compound & symmetry & case & functional & result & experiment \\
\hline
YAG (YAG) & - & - & B3LYP & elastic stiffness c33 321 GPa; elastic stiffness c44 114 GPa; elastic stiffness c66 114 GPa & C44 115 GPa (ultrasonic velocities) \\
LaScSi & I4/mmm & - & r2SCAN & elastic stiffness c33 126.9 GPa; elastic stiffness c44 14.35 GPa; Hill-averaged Poisson ratio 0.309; longitudinal sound velocity v$_{l}$ (polycrystalline) 4.680 km/s; polycrystalline shear wave velocity 2.462 km/s; θ$_{D}$ from elastic constants 278.4 K & - \\
AlB2-type vanadium diboride & P6/mmm & - & optB88-vdW & elastic stiffness c33 472 GPa; elastic stiffness c44 213 GPa; elastic stiffness c66 274 GPa & - \\
CsNa$_{2}$Sb & R3m & - & PBEsol & elastic stiffness c33 18.66 GPa; elastic stiffness c44 2.09 GPa; Hill-averaged Poisson ratio 0.273 & - \\
cubic mercury telluride & F$\bar{4}$3m & - & PBEsol & elastic stiffness c33 52.6 GPa; elastic stiffness c44 21.1 GPa; elastic stiffness c66 21.1 GPa & C44 22.2 GPa \\
LaCoGa6 & P4/mmm & - & r2SCAN & elastic stiffness c33 154.0 GPa; elastic stiffness c44 42.22 GPa; Hill-averaged Poisson ratio 0.284; longitudinal sound velocity v$_{l}$ (polycrystalline) 4.644 km/s; polycrystalline shear wave velocity 2.549 km/s; θ$_{D}$ from elastic constants 323.4 K & - \\
Ti$_{4}$RhCu & P4/mmm & - & PBEsol & elastic stiffness c33 188.7 GPa; elastic stiffness c44 94.08 GPa; Drude plasma energy ħω_p averaged over directions 3.404 eV; Drude ħω_p (ab-plane component) 3.772 eV; direction-averaged resistivity scaling figure of merit (ρ$_{0λ}$) 15.81 10⁻¹⁶ Ω m²; resistivity–mean free path product in the basal plane 12.58 10⁻¹⁶ Ω m² & - \\
ferroelectric lithium niobate & R3c & - & AM05 & elastic stiffness c33 225 GPa; elastic stiffness c44 52.6 GPa; elastic stiffness c66 66.7 GPa & C33 241.18 GPa (single crystal, constant electric field, ultrasonic), C44 59.5 GPa (single crystal, constant electric field), C66 75 GPa (single crystal, from (c11-c12)/2) \\
chalcopyrite zinc germanium phosphide & I$\bar{4}$2d & - & optB88-vdW & elastic stiffness c33 118 GPa; elastic stiffness c44 62.8 GPa; elastic stiffness c66 61.6 GPa & - \\
NbPd$_{3}$Zn$_{2}$ & P4/mmm & - & PBEsol & elastic stiffness c33 223.6 GPa; elastic stiffness c44 105.9 GPa; Drude plasma energy ħω_p averaged over directions 5.289 eV; Drude ħω_p (ab-plane component) 5.452 eV; Drude ħω_p (c-axis component) 4.949 eV; direction-averaged resistivity scaling figure of merit (ρ$_{0λ}$) 11.57 10⁻¹⁶ Ω m² & - \\
zircon dysprosium vanadate & - & - & vdW-DF2 & elastic stiffness c33 279 GPa; elastic stiffness c44 45.0 GPa; elastic stiffness c66 18.4 GPa & C66 15 GPa \\
TiWMn$_{4}$ & P$\bar{3}$m1 & - & r2SCAN & elastic stiffness c33 438.6 GPa; elastic stiffness c44 80.24 GPa; Hill-averaged Poisson ratio 0.361; longitudinal sound velocity v$_{l}$ (polycrystalline) 6.201 km/s; polycrystalline shear wave velocity 2.895 km/s; θ$_{D}$ from elastic constants 421.1 K & - \\
anti-NiAs-type chromium monohydride & - & - & r2SCAN+D3 & elastic stiffness c33 214 GPa; elastic stiffness c44 118 GPa; elastic stiffness c66 108 GPa & - \\
dicalcium cuprate & Immm & - & PBE & elastic stiffness c33 245 GPa; elastic stiffness c44 99.5 GPa; elastic stiffness c66 32.9 GPa & - \\
Al & Fm-3m & - & optB88-vdW & elastic stiffness c33 98.7 GPa; elastic stiffness c44 23.0 GPa; elastic stiffness c66 23.0 GPa & C44 28.2 GPa (fcc, 298 K) \\
dimolybdenum nitride & I4$_{1}$/amd & - & r2SCAN+D4 & elastic stiffness c33 432 GPa; elastic stiffness c44 48.7 GPa; elastic stiffness c66 165 GPa & - \\
Mn2P & P63/mmc & - & HISS & elastic stiffness c33 474.9 GPa; elastic stiffness c44 136.1 GPa; Hill-averaged Poisson ratio 0.287; longitudinal sound velocity v$_{l}$ (polycrystalline) 7.521 km/s; polycrystalline shear wave velocity 4.113 km/s; θ$_{D}$ from elastic constants 618.2 K & - \\
Hf$_{3}$AgCu$_{2}$ & P4/mmm & - & PBEsol & elastic stiffness c33 148.4 GPa; elastic stiffness c44 44.17 GPa; Drude plasma energy ħω_p averaged over directions 3.812 eV; Drude ħω_p (ab-plane component) 4.273 eV; Drude ħω_p (c-axis component) 2.658 eV; direction-averaged resistivity scaling figure of merit (ρ$_{0λ}$) 10.10 10⁻¹⁶ Ω m² & - \\
PtAs2 & Pa-3 & - & r2SCAN+D4 & elastic stiffness c33 341 GPa; elastic stiffness c44 82.3 GPa; elastic stiffness c66 82.3 GPa & - \\
villiaumite (sodium fluoride) & - & - & LDA & elastic stiffness c33 134 GPa; elastic stiffness c44 29.1 GPa; elastic stiffness c66 29.1 GPa & C44 28.22 GPa \\
rock salt lead telluride & - & - & PBE0 & elastic stiffness c33 116 GPa; elastic stiffness c44 15.8 GPa; elastic stiffness c66 15.8 GPa & C44 13.43 GPa (single crystal, 303.2 K) \\
ZnAl$_{4}$As$_{4}$Te & R3m & constrained to the ZnAl$_{4}$As$_{4}$Se lattice & r2SCAN & elastic stiffness c33 155.7 GPa; elastic stiffness c44 35.26 GPa; Hill-averaged Poisson ratio 0.293; longitudinal sound velocity v$_{l}$ (polycrystalline) 5.631 km/s; polycrystalline shear wave velocity 3.049 km/s; θ$_{D}$ from elastic constants 356.9 K & - \\
PtCu3Ag2 & P-3m1 & - & PBEsol & elastic stiffness c33 263.2 GPa; elastic stiffness c44 47.23 GPa; Hill-averaged Poisson ratio 0.340; longitudinal sound velocity v$_{l}$ (polycrystalline) 4.493 km/s; polycrystalline shear wave velocity 2.215 km/s; θ$_{D}$ from elastic constants 308.0 K & - \\
C15 CaAl2 & Fd-3m & - & MS2 & elastic stiffness c33 123 GPa; elastic stiffness c44 40.7 GPa; elastic stiffness c66 40.7 GPa & - \\
LiAlSn2O6 & R3 & - & PBEsol & elastic stiffness c33 234.0 GPa; elastic stiffness c44 86.46 GPa; Hill-averaged Poisson ratio 0.238; longitudinal sound velocity v$_{l}$ (polycrystalline) 6.741 km/s; polycrystalline shear wave velocity 3.953 km/s; θ$_{D}$ from elastic constants 593.8 K & - \\
hcp lanthanum & P6$_{3}$/mmc & - & PBEsol & elastic stiffness c33 50.86 GPa; elastic stiffness c44 8.63 GPa; Hill-averaged Poisson ratio 0.291; longitudinal sound velocity v$_{l}$ (polycrystalline) 2.557 km/s; polycrystalline shear wave velocity 1.388 km/s; θ$_{D}$ from elastic constants 141.7 K & La (A3 (hexagonal), P63/mmc): Poisson's ratio 0.288; La (dhcp, P63/mmc): Debye temperature 142 K; La (hexagonal, P63/mmc): longitudinal speed of sound 2770 m/s, or 2.77 km/s (293 K); La (α, P63/mmc): transverse speed of sound 1540 m/s \\
BaV2O6·H2O & P212121 & - & PBE+U & elastic stiffness c33 21.6 GPa; elastic stiffness c44 10.1 GPa; elastic stiffness c66 22.3 GPa & - \\
Sc$_{4}$PdNi$_{2}$Cu & R$\bar{3}$m & - & PBEsol & elastic stiffness c33 183.7 GPa; elastic stiffness c44 46.02 GPa; Hill-averaged Poisson ratio 0.322; longitudinal sound velocity v$_{l}$ (polycrystalline) 5.431 km/s; polycrystalline shear wave velocity 2.784 km/s; θ$_{D}$ from elastic constants 367.5 K & - \\
alpha-boron suboxide & - & - & HSE06 & elastic stiffness c33 488 GPa; elastic stiffness c44 190 GPa; elastic stiffness c66 247 GPa & - \\
Rh$_{2}$PdZn$_{3}$ & P4/mmm & - & PBEsol & elastic stiffness c33 254.6 GPa; elastic stiffness c44 107.3 GPa; Hill-averaged Poisson ratio 0.319; longitudinal sound velocity v$_{l}$ (polycrystalline) 5.256 km/s; polycrystalline shear wave velocity 2.708 km/s; θ$_{D}$ from elastic constants 381.1 K & - \\
La2Zr2O7 & Fd-3m & - & PBE+D3 & elastic stiffness c33 270 GPa; elastic stiffness c44 88.5 GPa; elastic stiffness c66 88.5 GPa & - \\
Mn$_{7}$SiO$_{12}$ & I4$_{1}$/acd & - & PBE & elastic stiffness c33 279 GPa; elastic stiffness c44 75.7 GPa; elastic stiffness c66 57.1 GPa & - \\